Computed values

At the r²SCAN+rVV10 level, trigonal Cs₃BaCd₂Cl₉ [P3̄m1] shows an electric field gradient Vzz at Ba of -5.89 ×10²¹ V/m², an electric field gradient asymmetry η at the barium nucleus of 0.00, a Ba quadrupolar coupling constant CQ (absolute value) of 33.6 MHz, a highest nuclear quadrupole resonance frequency of barium of 16.8 MHz, an electric field gradient Vzz at Cd of 0.41 ×10²¹ V/m² and an electric field gradient asymmetry η at the cadmium nucleus of 0.00. According to r²SCAN+rVV10, a W (110) coating on N-terminated Ti₃AlN (001) has a reversible work per unit area to separate the interface into two free surfaces of 3.96 J/m2, an adhesion work (no more than twice the surface energy of the metal) of 3.96 J/m2, an equilibrium wetting angle θeq of 89.3 deg and an interlayer distance at the interface of 2.18 Å. According to r2SCAN, monoclinic Li₄RhTiO₆ [C2] has a separation of the two highest valence bands in the VBM spin channel of 0.22 eV. At the r2SCAN level, Rb2InLuS4 [P2/m] (on the lattice of Rb2InScS4) shows a frequency of the lowest Γ-point optical mode (negative values denote imaginary frequencies) of 59.62 cm⁻¹, a ⟨ε∞⟩ of 4.901 and a static refractive index n(0) averaged over directions of 2.214. According to EAM (force field), Ti2Ag3 [C2/m] has a frequency of the lowest Γ-point optical mode (negative values denote imaginary frequencies) of 108.5 cm⁻¹. At the r²SCAN+rVV10 with HSE06 band edges level, a Cl dopant on a S site in monoclinic germanium monosulfide [P2₁/m] (in the growth that favours it most) (remark: The perfect crystal gains by a distortion that a defect or a carrier set off in another calculation, so it is probably unstable at 0 K, and these numbers are for the undistorted form) shows a formation energy (charge +1, Fermi level at VBM) of 0.58 eV, a formation energy (charge 0, Fermi level at VBM) of 1.04 eV and a formation energy (charge -1, Fermi level at VBM) of 1.73 eV. According to r²SCAN+rVV10, triclinic C₂₁H₁₈O [P1̄] has a calculated VBM–CBM gap of 3.0 eV. At the r2SCAN level, orthorhombic MgAg₆Zn₅ [Cmmm] shows an ε1 at 633 nm of -12 and an ε2 at 633 nm of 3.8. According to HSEsol, monoclinic ScHfTi₂N₄ [P2/m] has an electronic DOS in a window of about ±0.2 eV centered on the Fermi energy of 0.301 states/eV per atom. At the HSE06 level, rhombohedral CaMnIn₂Cl₆ [R3̄] shows a calculated minimum direct band gap of 4.41 eV. At the r2SCAN level, rhombohedral Ag₃NbSeTe₃ [R3m] shows a calculated VBM–CBM gap of 1.2 eV. According to B3LYP, hexagonal Ti₅Ge₃ [P6₃/mcm] has an average volume per atom of 16 Å³ per atom. Measurements on it find a volume of 16.06 Å³/atom (diffraction). According to r2SCAN, ScMg4Ag5 [P4/mmm] has a shortest Mg–Ag distance of 2.86 Å and a shortest Sc–Ag distance of 2.94 Å. At the r2SCAN level, a dilute B solute in 211 MAX phase Zr₂AlC shows an E_sol(B_C) of -0.46 eV, an enthalpy of solution of B substituting for C at the solubility limit of 0.96 eV and a relaxation volume of B on the C site of 5.0 Å3. At the r²SCAN+DMFT at 600 K with no U on the anions and a fixed double counting, paramagnetic, from the conductivity under 0.5 eV level, tetragonal AcVO₃ [I4/mcm] (double counting: fixed, bands: r2scan, kelvin: 600, wavelength: 5000) (remark: as a metal, which may be false) shows a plasma energy ħω_p from σ1(ω) below 0.5 eV in dynamical mean-field theory of 2.37 eV. At the r2SCAN level, monoclinic Na₂Ba₆Si₄O₁₅ [P2₁/c] shows a calculated minimum direct band gap of 5.04 eV.